{"compound": "CrFe7Mo12O48", "space_group": "#146", "system": "pH: 7", "method": "a Pourbaix diagram (r2SCAN+U, with tabulated energies of ions and oxides)", "thermodynamic driving force for aqueous decomposition at pH 7 and a potential of 1.23 V [eV/atom]": 0.09, "atomic fraction lost to dissolution or gas evolution at pH 7 and 1.23 V (excluding O and H) [%]": 65, "volume of oxygen-bearing solid decomposition products relative to the original volume at 1.23 V and pH 7": 0.2}